| Element | Electron affinity (eV) |
|---|---|
| cerium (Ce) | 0.60 |
| praseodymium (Pr) | 0.11 |
| neodymium (Nd) | 0.097 |
| europium (Eu) | 0.12 |
| gadolinium (Gd) | 0.21 |
| terbium (Tb) | 0.13 |